First-principles data

We ran r²SCAN with spin–orbit coupling on K2BeSi4O10 in P21/c and found that its r2SCAN gap with the coupling is 5.48 eV.
When Pt5NiSi6 in C2/m (at the lattice parameters of Co5NiSi6) is calculated with BEEF-vdW, the density of states within about 0.4 eV of the Fermi level is 0.234 states/eV per atom.
When the 193Ir Mössbauer resonance in Ca2Ir4GaSi3 in P-4m2 is calculated with r2SCAN, the mean isomer shift against Ir metal is 0.74 mm/s.
We ran r²SCAN+rVV10 on Na(111) deposited on SrSn(010) and found that its work of separation is 0.516 J/m², its shortest distance across is 3.19 Å and its contact potential is 0.521 eV.
We ran PET-OMat-S (machine-learned potential) on Co2NiGe3 in P4/mmm and found that its elastic constant C11 is 169.2 GPa, its elastic constant C12 is 112.4 GPa, its elastic constant C13 is 124.5 GPa, its elastic constant C33 is 153.2 GPa and its elastic constant C44 is -0.83 GPa.
We ran r2SCAN on CeHo3S6 in P21/m (at 300 K) and found that its lattice thermal conductivity within one 100 nm grain (a) is 1.6 W/(m K), its lattice thermal conductivity within one 100 nm grain (b) is 3.1 W/(m K) and its lattice thermal conductivity within one 100 nm grain (c) is 2.0 W/(m K).
When BaTeS2 in Imm2 is calculated with r²SCAN+rVV10, the mean Bader basin volume (Ba) is 26.8 Å³, the mean Bader basin volume (Te) is 34.3 Å³ and the mean Bader basin volume (S) is 30.3 Å³.
Experimentally, Mg2Si (Fm-3m) has a formation enthalpy of -67 kJ/mol, or -0.23 eV/atom. When dimagnesium silicide in Fm-3m is calculated with r²SCAN+rVV10, the energy of formation is -0.2 eV per atom.
We ran r2SCAN on Sr3BN3 in P4/mmm and found that its theoretical least direct gap is 0.89 eV and its theoretical band gap with spin-orbit coupling is 0.85 eV.
When La4TiAsTe2 in P2/m is calculated with MACE-MPA-0 (machine-learned potential), the energy of formation is -0.9 eV per atom.
When the La_Ca–V_Ca complex in α-calcium difluoride is calculated with PBE0 (remark: the host may rearrange around La_Ca–v_Ca(+1); the host may rearrange around v_Ca(0)), the binding energy (positive if they attract) (La_Ca(+1) + v_Ca(0) → La_Ca–v_Ca(+1)) is 0.38 eV.
When TiTa3In2C2 in P3m1 is calculated with r2SCAN, the states at the Fermi level is 0.37 per eV per atom.
We ran r²SCAN+rVV10 on MgO/Al2O3-doped SiO2 glass (11.5 mol% MgO and 4.2 mol% Al2O3) (remark: a learned potential made the glass) and found that its density is 2.347 g/cm³, its Young's modulus is 78.376 GPa, its mean coordination of the cations is 4.076, its mean bond length is 1.683 Å and its formation energy is -2.968 eV/atom.
We ran PBEsol on lithium hydroselenide in Cc and found that its lattice constant a is 5.761 Å, its lattice constant b is 5.739 Å, its lattice constant c is 6.365 Å, its density is 2.754 g/cm³, its mean distance to the nearest neighbour is 1.852 Å and its β of the conventional cell is 95.00 °.
When Hf2Fe3Ru in P63/mmc is calculated with r²SCAN with spin–orbit coupling, the orbital moments (spins along c, Fe) is 0.049 μB, the orbital moments (spins along a, Fe) is 0.064 μB and the orbital moments (spins along a, Ru) is 0.008 μB.
When holmium hexaboride in Pm-3m is calculated with r2SCAN, the states at the Fermi level per eV per atom of its element (Ho 5d) is 0.37 and the states at the Fermi level per eV per atom of its element (B 2p) is 0.059.